Simulation summary

* Ni3Bi2Te2 (C2/m, no. 12): PBEsol+DMFT electronic heat capacity coefficient γ 12.110 mJ/(mol K²)
* ZrNb2Ga4 (I4/mmm): r2SCAN energy above hull 10 meV/atom, cohesive energy 4.78 eV/atom, states at Fermi level 0.21 per eV per atom, unenhanced Sommerfeld coefficient 3.43 mJ/(mol K²), density 7.73 g/cm³
* ScZrAu6 (Pmm2): r2SCAN energy above hull 2 meV/atom, cohesive energy 4.40 eV/atom, states at Fermi level 0.38 per eV per atom, unenhanced Sommerfeld coefficient 7.20 mJ/(mol K²), density 15.11 g/cm³, formation energy with spin-orbit coupling -0.640 eV/atom
* VFeSb (P6_3/mmc, no. 194), [1-100] axis strained uniaxially by -1.5%: PBEsol+DMFT electronic heat capacity coefficient γ 18.423 mJ/(mol K²)
* Co3Al2B2 (Cmmm, no. 65): PBEsol+DMFT electronic heat capacity coefficient γ 14.511 mJ/(mol K²)
* ZrFeSb (P6_3mc, no. 186): PBEsol+DMFT electronic heat capacity coefficient γ 17.448 mJ/(mol K²)
* MgIr3 (Imm2, no. 44): r2SCAN, harmonic ratio of the lowest phonon gap's upper edge to its lower (1 if there is no gap) by r2SCAN 1, zero-point energy by r2SCAN 34.6 meV per atom, vibrational entropy at 298 K by r2SCAN 124.8 J/(mol K)
* LiAlH4 (P2_1/c, no. 14): r2SCAN, harmonic, at constant volume harmonic heat capacity at 298 K by r2SCAN 64.8 J/(mol K)
* Mn4SnTe8 (R-3m): r2SCAN+rVV10 energy above hull 53 meV/atom, cohesive energy 3.23 eV/atom, states at Fermi level 0.41 per eV per atom, unenhanced Sommerfeld coefficient 12.5 mJ/(mol K²), density 5.97 g/cm³, formation energy with spin-orbit coupling -0.362 eV/atom
* C4H6O6Zn (P21/c): r2SCAN+rVV10 isochoric heat capacity (50 K) 34 J/(mol K), isochoric heat capacity (100 K) 87 J/(mol K), isochoric heat capacity (200 K) 148 J/(mol K), isochoric heat capacity (298 K) 194 J/(mol K), isochoric heat capacity (600 K) 287 J/(mol K), isochoric heat capacity (1000 K) 345 J/(mol K)
* La2MgPdO6 (R-3): r2SCAN isochoric heat capacity (50 K) 37 J/(mol K), isochoric heat capacity (100 K) 88 J/(mol K), isochoric heat capacity (200 K) 160 J/(mol K), isochoric heat capacity (298 K) 197 J/(mol K), isochoric heat capacity (600 K) 234 J/(mol K), isochoric heat capacity (1000 K) 243 J/(mol K)
* Cr5S4 (I4/m, no. 87): r2SCAN energy above hull 65 meV/atom, cohesive energy 3.98 eV/atom, states at Fermi level 0.57 per eV per atom, unenhanced Sommerfeld coefficient 12.15 mJ/(mol K²), density 4.35 g/cm³
* Mg4PdAg (P4/mmm, no. 123): r2SCAN energy above hull 22 meV/atom, cohesive energy 2.63 eV/atom, states at Fermi level 0.28 per eV per atom, unenhanced Sommerfeld coefficient 3.96 mJ/(mol K²), density 4.68 g/cm³
* Nb3B2As (P63/mmc): r2SCAN energy above hull 87 meV/atom, cohesive energy 6.50 eV/atom, states at Fermi level 0.22 per eV per atom, unenhanced Sommerfeld coefficient 3.12 mJ/(mol K²), density 7.42 g/cm³
* Sr2Ag3Zn4Ga (P-4m2, no. 115): r2SCAN energy above hull 53 meV/atom, cohesive energy 2.33 eV/atom, states at Fermi level 0.46 per eV per atom, unenhanced Sommerfeld coefficient 10.9 mJ/(mol K²), density 6.44 g/cm³
* Sr3Ni4Sb4 (I-43m, no. 217): r2SCAN energy above hull 98 meV/atom, cohesive energy 3.70 eV/atom, states at Fermi level 0.58 per eV per atom, unenhanced Sommerfeld coefficient 15.1 mJ/(mol K²), density 6.55 g/cm³, formation energy with spin-orbit coupling -0.589 eV/atom
* Sc2ZrO (P6_3/mmc, no. 194): r2SCAN energy above hull 33 meV/atom, cohesive energy 5.73 eV/atom, states at Fermi level 0.61 per eV per atom, unenhanced Sommerfeld coefficient 5.72 mJ/(mol K²), density 4.70 g/cm³
* BaZn2 (C2/m, no. 12): r2SCAN energy above hull 41 meV/atom, cohesive energy 1.85 eV/atom, states at Fermi level 0.47 per eV per atom, unenhanced Sommerfeld coefficient 3.30 mJ/(mol K²), density 5.24 g/cm³
* Ba2SrAu (Cmcm, no. 63): r2SCAN energy above hull 24 meV/atom, cohesive energy 2.74 eV/atom, states at Fermi level 0.94 per eV per atom, unenhanced Sommerfeld coefficient 8.88 mJ/(mol K²), density 5.03 g/cm³, formation energy with spin-orbit coupling -0.421 eV/atom
* CaNbNO2 (P4mm, no. 99): PBEsol lowest optical phonon at the zone centre (negative if imaginary) 126.6 cm⁻¹, mean electronic relative permittivity 5.399, mean Grüneisen parameter at 300 K 0.261, heat capacity at constant pressure at 300 K 97.75 J/(mol K), entropy at 298.15 K 108.90 J/(mol K), long-wavelength refractive index (mean over directions) 2.324
* ErRuSi (Pnma, no. 62): r2SCAN energy above hull 0.0 meV/atom, states at Fermi level 0.73 per eV per atom, unenhanced Sommerfeld coefficient 5.16 mJ/(mol K²), density 9.43 g/cm³
* alpha-Si3N4 (P31c): r2SCAN volume at 300 K 10.52 Å³/atom, density at 300 K 3.16 g/cm³, static bulk modulus 240 GPa, bulk modulus at 0 K 235 GPa, bulk modulus at 300 K 235 GPa, heat capacity at constant pressure at 300 K 91.7 J/(mol K); vs expt.: volume 10.49 Å³/atom (diffraction), density 3.2 g/cm³ (α, ceramic, hot pressed), bulk modulus 248 GPa (α, polycrystal), heat capacity 98 J/(mol K) (α)
* Ti2NbAl5 (Pmmm, no. 47): PBEsol lowest optical phonon at the zone centre (negative if imaginary) 160.7 cm⁻¹, mean linear thermal expansion coefficient at 300 K 9.433 10⁻⁶/K, mean Grüneisen parameter at 300 K 1.490, heat capacity at constant pressure at 300 K 181.04 J/(mol K), entropy at 298.15 K 189.04 J/(mol K)
* Ta3FeRh2 (P4/mmm, no. 123), keeping the Hf3FeRh2 lattice: PBEsol+DMFT electronic heat capacity coefficient γ 33.156 mJ/(mol K²)